Simulation summary

DFT (r2SCAN) run on Y2Ru2O7 pyrochlore, -1.5% [001] uniaxial strain, lateral dimensions fixed finished: density of states within about 0.4 eV of the Fermi level = 0.240 states/eV per atom, spin polarisation near the Fermi level = -93.80 %, largest spin moment on one atom = 1.600 μB, energy relative to the unstrained cell = 3.175 meV/atom, uniaxial stress, positive in tension = -5.196 GPa [measured: unstrained Y2Ru2O7 (cubic pyrochlore, Fd-3m): ordered moment 1.36 μB (for Ru, neutron powder diffraction)]
r2SCAN+U run on LaCoTeO6 [P312] finished: formation energy = -2.06 eV per atom